Calculated properties

| Crystal | Symmetry | experimental value | Method | θ$_D$^el [K] |
|---|---|---|---|---|
| Ag2LaYSe4 | P2/m | - | DFT (PBEsol) | 192.4 |
| Hf2CuPdAl2 | C2/m | - | DFT (PBEsol) | 371.7 |
| CuAuHgSiSe$_4$ | I$\bar{4}$ | - | PET-OMat-S (machine-learned potential) | 191.6 |
| SrCaOTe | P6$_3$mc | - | vdW-DF2 | 230.4 |
| Rb$_2$TeCl$_4$I$_2$ | I4/m | - | DFT (r2SCAN) | 115.5 |
| MnP-type WP | - | Debye temperature 472 K (single crystal, calorimetric, low-temperature specific heat) | DFT (r2SCAN) | 442.5 |
| Al$_2$BSb$_3$ | I$\bar{4}$m2 | - | DFT (r2SCAN) | 326.9 |
| Al2CTe | I-42d | - | DFT (PBEsol) | 434.8 |
| RbCuZnSe$_2$ | Cmme | - | PET-MAD-S 1.6 (machine-learned potential) | 151.8 |
| SnB$_2$O$_3$F$_2$ | P31m | - | DFT (r2SCAN) | 520.9 |
| Ba$_4$CaO$_5$ | I4/m | - | DFT (PBEsol) | 322.9 |
| Na2ZrTeO6 | R-3 | - | DFT (PBEsol) | 552.8 |